Simulation summary

RaPtTeO6 (P312) / HSE / theoretical bandgap: 3.92 eV
Zr₃NbMg₂C₂ (P3m1), P3m1 order with 17% unlike pairs / r²SCAN+SOC / theoretical bandgap: 0.00 eV
MgZn₃S₄ (C2) / HSE / theoretical bandgap: 3.02 eV; vs observed: Zn0.75Mg0.25S (alloy, P63mc): band gap = 3.95 eV (film, 300 K, optical transmission)
NbCu₃Al₂ (P6₃/mmc) / GAM / theoretical bandgap: 0.00 eV
Sn₂Si₄GeC (Pm), at 4.5 GPa / HSE / theoretical bandgap: 0.00 eV
TiWO₅ (P1̄) / HSE / theoretical bandgap: 3.77 eV
AlNbO₄(0 1 0) (C2/c), 15.1 Å film / r²SCAN+rVV10 / theoretical bandgap: 3.06 eV
RbK₂MoS₄ (C2) / HSE / theoretical bandgap: 0.29 eV
K₂BeGeSe₄ (I4̄) / HSE / theoretical bandgap: 2.86 eV
CdSiP2 (I-42d), +1.2% uniaxial strain along [110] / HSE / theoretical bandgap: 1.94 eV; vs observed: unstrained CdSiP2 (I-42d): band gap = 2.2 eV
MgCdHg₂Se₄ (I4̄2m), +1.6% uniaxial strain along [100], other dimensions held / GGA-PBEsol (remark: doubtful: the gap is so narrow that the bands may be crossed or inverted) / theoretical bandgap: 0.14 eV
CsNpTe₂Cl (P2₁/m) / HSE / theoretical bandgap: 1.40 eV
PdTiO4 (Cmmm) / HSE / theoretical bandgap: 1.26 eV
LaMoO₄ (P2₁/c) / HSE / theoretical bandgap: 1.58 eV
MgZnO₂ (P4̄m2), at 1.5 GPa / GW (G0W0@r²SCAN) / theoretical bandgap: 4.18 eV; vs observed: MgZnO2 (alloy, P63mc): band gap = 4.5 eV (film)
CaAg₄Al₈Si (P4mm) / r²SCAN / theoretical bandgap: 0.00 eV